Computed values

DFT (r2SCAN) predicts that a substitutional molybdenum impurity at the germanium site (Mo(Ge)) in half-Heusler TiPtGe (F-43m, no. 216) (25% Mo-doped) has a length of lattice vector a of 6.009 Å, an average bond length at the dopant site (4 nearest neighbors) of 2.592 Å and an atomic volume change ΔΩ/Ω_0 of 3.172 %.
DFT (r2SCAN) gives VSiC2 (P3m1, no. 156) (ε_[11-20] = +1%, uniaxial) a length of lattice vector a of 3.114 Å, a unit cell dimension c of 15.56 Å, a theoretical density of 3.905 g/cm³, an average nearest-neighbor distance of 1.901 Å, a minimum distance from V to its nearest neighbors of 1.907 Å and a longest V bond length in the first coordination shell of 2.037 Å.
hybrid DFT (HSE06) gives BiAlO3 (bismuth aluminum oxide) (P4mm, no. 99) a length of lattice vector a of 3.613 Å, a unit cell dimension c of 4.516 Å, a theoretical density of 8.000 g/cm³, an average nearest-neighbor distance of 1.922 Å, a minimum distance from Al to its nearest neighbors of 1.765 Å and a longest Al bond length in the first coordination shell of 1.883 Å. Experiment gives BiAlO3 (perovskite, R3c) a density of 8.201 g/cm³ (from unit-cell volume).
DFT (r2SCAN) gives Na3AlP2 (sodium aluminum phosphide) (Ibam, no. 72) a length of lattice vector a of 6.758 Å, a cell length b of 13.20 Å, a unit cell dimension c of 6.003 Å, a theoretical density of 1.959 g/cm³ and an average nearest-neighbor distance of 2.634 Å. When it is measured, a = 6.764, b = 13.176 Å (diffraction, on the paper's own axes) and the density is 1.94 g/cm³ (orthorhombic, calculated from X-ray cell).
DFT (r2SCAN) gives VNbO4 (vanadium niobium oxide) (C2/c, no. 15) a length of lattice vector a of 6.543 Å, a cell length b of 10.24 Å and a unit cell dimension c of 4.856 Å.
DFT (r2SCAN) gives GaIn4As2Sb3 (I-4m2) a length of lattice vector a of 4.462 Å, a unit cell dimension c of 31.32 Å, a theoretical density of 5.559 g/cm³, an average nearest-neighbor distance of 2.705 Å, a minimum distance from Ga to its nearest neighbors of 2.561 Å and a longest Ga bond length in the first coordination shell of 2.561 Å.
DFT-PBEsol gives PuOs2Si2 (plutonium osmium silicide) (I4/mmm, no. 139) a length of lattice vector a of 4.081 Å, a unit cell dimension c of 9.840 Å, a theoretical density of 13.79 g/cm³, an average nearest-neighbor distance of 2.535 Å and a smallest interatomic separation of 2.385 Å.
DFT (r2SCAN) predicts that the Zr-Ga compound Zr3Ga (P63/mmc, no. 194) has a length of lattice vector a of 6.148 Å, a unit cell dimension c of 5.047 Å, a theoretical density of 6.904 g/cm³ and an average nearest-neighbor distance of 2.993 Å.
DFT (r2SCAN) predicts that TaNi5 (Cmmm) (-0.75% biaxial strain in the (001) plane) has a length of lattice vector a of 3.569 Å, a cell length b of 10.52 Å, a unit cell dimension c of 3.647 Å, a theoretical density of 11.50 g/cm³, an average nearest-neighbor distance of 2.484 Å and a minimum distance from Ta to its nearest neighbors of 2.508 Å.
DFT (r2SCAN) gives a substitutional nitrogen impurity at the sulfur site (N(S)) (site 5 of 5) in Cd4Zn2S5Te (P1, no. 1) (substitution level 1/10) a length of lattice vector a of 3.917 Å, a cell length b of 6.770 Å, a unit cell dimension c of 10.85 Å, an average bond length at the dopant site (4 nearest neighbors) of 2.069 Å and an atomic volume change ΔΩ/Ω_0 of -4.521 %.
hybrid DFT (HSE06) gives CdHg2ZnTe4 (cadmium mercury zinc telluride) (P-4m2, no. 115) a length of lattice vector a of 4.562 Å, a unit cell dimension c of 12.94 Å, a theoretical density of 6.716 g/cm³ and an average nearest-neighbor distance of 2.780 Å.
DFT-PBEsol gives the Mn-Fe compound MnFe2 (Fmmm, no. 69) (-0.8% biaxial strain parallel to (001)) a length of lattice vector a of 2.738 Å, a cell length b of 3.882 Å, a unit cell dimension c of 11.97 Å, a theoretical density of 8.701 g/cm³, an average nearest-neighbor distance of 2.375 Å and a minimum distance from Mn to its nearest neighbors of 2.375 Å.
DFT-PBEsol gives TaW2CrN4 (tantalum tungsten chromium nitride) (P1, no. 1) a length of lattice vector a of 2.848 Å, a cell length b of 4.968 Å and a unit cell dimension c of 6.267 Å.
DFT (r2SCAN) predicts that Pd3Si4 (palladium silicide) (C2/m, no. 12) has a length of lattice vector a of 11.96 Å, a cell length b of 3.671 Å, a unit cell dimension c of 5.052 Å, a theoretical density of 6.495 g/cm³, an average nearest-neighbor distance of 2.438 Å and an angle between the a and c axes of the conventional cell of 95.56 degrees.
DFT (r2SCAN) gives ferroelectric lithium metaniobate (R3c, no. 161) (-1% biaxial strain parallel to (0001)) a length of lattice vector a of 5.086 Å, a unit cell dimension c of 13.97 Å, a theoretical density of 4.708 g/cm³, an average nearest-neighbor distance of 1.905 Å, a minimum distance from Li to its nearest neighbors of 2.022 Å and a longest Li bond length in the first coordination shell of 2.227 Å. Experimentally, unstrained LiNbO3 (R3c) has a = 5.152, c = 13.834 Å (powder XRD) and a density of 4.7 g/cm³ (single crystal, Li-deficient).
hybrid DFT (HSE06) predicts that K2NaLaF6 (potassium sodium lanthanum fluoride) (I4/m, no. 87) (+1.5% biaxial strain parallel to (001)) has a length of lattice vector a of 6.394 Å, a unit cell dimension c of 9.080 Å, a theoretical density of 3.168 g/cm³, an average nearest-neighbor distance of 2.386 Å, a minimum distance from K to its nearest neighbors of 2.776 Å and a longest K bond length in the first coordination shell of 2.776 Å.